| crystal | space group | case | theory | remark | result | measured |
|---|---|---|---|---|---|---|
| CsAu2RhCl6 | R-3 | at 6 GPa | r2SCAN meta-GGA | - | calculated smallest direct gap 1.618 eV | - |
| C10H10F6ClN2P | C2/m | - | HSE06+D3 | doubtful: the cell may not be fully relaxed | calculated smallest direct gap 5.490 eV | - |
| CsHSe | P21/m | - | DFT-LDA | - | calculated smallest direct gap 2.349 eV | - |
| BiSb3S4Te2 | Cm | uniaxial ε_[010] = +2%, ε⊥ = 0 | HSE06+D3(BJ) | - | calculated smallest direct gap 0.948 eV | - |
| AgZn2GaO4 | I-42m | - | HSE06 hybrid DFT | - | calculated smallest direct gap 1.896 eV | - |
| HfSn2O6 | R-3 | pressure: 2 GPa | DD-r2SCANH | - | calculated smallest direct gap 5.291 eV | - |
| orthorhombic CsPbBr3 | Pnma | - | TPSS | - | calculated smallest direct gap 3.163 eV | - |
| Mg5SSe4 | I4/mmm | - | HSE06 hybrid DFT | - | calculated smallest direct gap 3.002 eV | - |
| rhombohedral Al4C3 | R-3m | under +1.2% shear between [1-100] and [11-20] | HSE06 hybrid DFT | - | calculated smallest direct gap 2.899 eV; hole mass (harmonic mean over directions) 0.736 m_e; energy relative to the unstrained cell 0.576 meV/atom; shear stress 1.374 GPa | - |
| Li2ScTlS2Se2 | P1 | uniaxially strained by -2.25% along [010] | GW (G0W0 from r2SCAN) | - | calculated smallest direct gap 3.326 eV | - |
| Mg3SiO | Imma | - | HSE06 hybrid DFT | doubtful | calculated smallest direct gap 0.246 eV | - |
| zinc-blende BAs | - | uniaxial ε_[110] = +1.6%, ε⊥ = 0 | DFT (PBEsol) | - | calculated smallest direct gap 3.092 eV | unstrained BAs (zinc blende, F-43m): smallest direct gap = 4.12 eV (300 K, spectroscopic ellipsometry) |
| rock-salt NaF | Fm-3m | -3% biaxial strain in the (111) plane | HSE06 hybrid DFT | - | calculated smallest direct gap 8.803 eV | unstrained NaF (Fm-3m): band gap = 11.5 eV |
| Al2Se3 | Pna21 | - | evGW0@r2SCAN | - | calculated smallest direct gap 2.126 eV | Al2Se3 (defect wurtzite, P63mc): band gap = 3.1 eV (300 K) |
| InGa5Sb6 | R3 | - | HSE06 hybrid DFT | - | calculated smallest direct gap 0.506 eV | - |
| HgGa4As4Se | R3m | - | HSE06 hybrid DFT | - | calculated smallest direct gap 0.937 eV | - |
| Cd2TeSO8 | P-4m2 | - | DFT-LDA | - | calculated smallest direct gap 1.903 eV | - |
| AlSb | F-43m | under biaxial strain of -1.2% in the (001) plane | r2SCAN meta-GGA | - | calculated smallest direct gap 2.066 eV | AlSb (F-43m): smallest direct gap = 2.22 eV (single crystal, 300 K, p-type, electroreflectance) |
| GaAl2Sb3 | C222 | - | TASK | - | calculated smallest direct gap 1.540 eV | - |
| Cs3RhF6 | R-3 | - | HSE06 hybrid DFT | - | calculated smallest direct gap 4.738 eV | - |
| Sn3Se2S4 | P-1 | sheet, 2 layers | HSE06@PBE | - | calculated smallest direct gap 2.083 eV | - |
| As2Se3 | P-3m1 | +2.4% biaxial strain in the (0001) plane, other dimensions held | B1WC | - | calculated smallest direct gap 1.147 eV | unstrained As2Se3 (phase not stated): smallest direct gap = 2.2 eV (single crystal, optical absorption and photoconduction) |
| ordered Cd0.75Hg0.25S0.25Te0.75 | Pm | pressure: 6 GPa | optB86b-vdW | - | calculated smallest direct gap 0.210 eV | - |
| In6PSb5 | P3m1 | using the Ga6PSb5 cell parameters | TASK | doubtful: the gap is so narrow that the bands may be crossed or inverted | calculated smallest direct gap 0.043 eV | - |